* GaAlN2 (space group R3m), +1% uniaxial strain along [11-20]: PBEsol on HSE06 bands + SOC mean transverse electron mobility (⊥ to the loading axis, 300 K) 1413 cm2/V·s, μp at 300 K (isotropic average) 85.89 cm2/V·s, 300 K mobility of holes in the loading direction 59.40 cm2/V·s, average hole mobility perpendicular to the stress at 300 K 99.13 cm2/V·s [observed: Al0.5Ga0.5N (alloy, P63mc): electron mobility 33.6 cm²/(V s) (film, doped, 1.4e+18 carriers per cm³, 295 K, Hall mobility, van der Pauw Hall effect); Al0.5Ga0.5N (alloy, wurtzite, P63mc): hole mobility 2.7 cm²/(V s) (film, 2.2e+17 carriers per cm³, p-type, Mg-doped, on AlN/sapphire template)]